Simulation summary

A nitrogen-for-oxygen substitution (NO) in a-Sc$_{40}$O$_{60}$ (mean value for the sites sampled) was studied in r²SCAN (remark: the same calculation in HSE06 failed its lab check; a learned potential made the glass), where its (+1/0) defect level above the top of the valence band equals 1.32 eV, its (0/-1) defect level above the top of the valence band equals 1.20 eV and its (+1/-1) defect level above the top of the valence band equals 1.26 eV.
Within r2SCAN+SOC, Fe$_6$CoGe (P4/mmm) is found to have an orbital contribution to the Co magnetic moment with spins oriented along the c axis of 0.067 Bohr magnetons and a μ$_{orb}$ of Co (spins ∥ a) of 0.070 Bohr magnetons.
Within r2SCAN+U, BaCeInBr$_6$ (P$\bar{3}$1c) is found to have an E above hull of 63 meV per atom and a volumetric mass density of 3.87 g/cm^3.
Within r²SCAN, PtSn2 on 4H-SiC(000-1) is found to have an areal energy density of the interface of 1.51 J m-2.
BaGe3 (P63/mmc) was studied in r²SCAN, where its volumetric mass density equals 5.65 g/cm^3, its energy relative to competing phases equals 84 meV per atom, its E$_{coh}$ equals 3.80 eV per atom and its Fermi-level density of states equals 0.34 per eV per atom.
Within r²SCAN, La4Ag3Ga2 (P-3m1) is found to have a density of states at the Fermi level of 1.00 per eV per atom.
Within r2SCAN+U, YFeF5 (C2/c) is found to have a phonon free energy at 50 K of 46 meV per atom, a phonon free energy at 100 K of 43 meV per atom, a phonon free energy at 200 K of 29 meV per atom, a phonon free energy at 298 K of 6 meV per atom, a phonon free energy at 600 K of -106 meV per atom and a phonon free energy at 1000 K of -312 meV per atom.
LaAg$_3$Se$_3$ (R$\bar{3}$) was studied in HSE06+SOC, where its undoped electrical conductivity over relaxation time at 900 K equals 9.2e-05 ×10¹⁸ per Ω m s.
An aluminum-for-germanium substitution (AlGe) (site 1 of 3) in La$_2$Ni$_3$PtGe$_4$ (C222) (substitution level 1/12) was studied in r2SCAN+SOC, where its density of states N(E) averaged over approximately E$_F$ ± 0.4 eV equals 0.582 states/eV per atom.
rock-salt InN (Fm$\bar{3}$m) was studied in r2SCAN+rVV10, where its bulk modulus B equals 191 GPa. As measured, it has a bulk modulus of 170 GPa.
Within HSE, Li$_2$VO$_2$F (P$\bar{3}$m1) (temperature: 300) is found to have a four-phonon scattering rate normalized to the total rate for heat-carrying phonons at 300 K (BTE at the HSE06 level) of 19.0 % and a phonon mean free path at 50% cumulative lattice thermal conductivity at 300 K (BTE, HSE06) of 8.3 nm.
Zr6Zn5Sn (Immm) was studied in r²SCAN, where its N(E$_F$) with SOC equals 0.71 per eV per atom.
Within r²SCAN, the (0001) surface of Ba3V2O8 (R-3m) is found to have an energy of adsorption E$_{ad}$ of H bound to an anion of 1.12 eV.
Within GGA-PBEsol, Ag substituting for Ge (site 2 of 2) in Pd2Ge (P31m) (1 in 9) is found to have a density of states N(E) averaged over approximately E$_F$ ± 0.4 eV of 0.329 states/eV per atom.
Within r²SCAN, Cu$_3$GeSe$_4$ (I$\bar{4}$2m) is found to have a bulk modulus B of 72 GPa.
Within r²SCAN, TiNiZnIn (F$\bar{4}$3m) is found to have an average Bader volume of Ti of 11.1 Å³, an average Bader volume of Ni of 16.0 Å³, an average Bader volume of Zn of 15.0 Å³ and an average Bader volume of In of 17.9 Å³.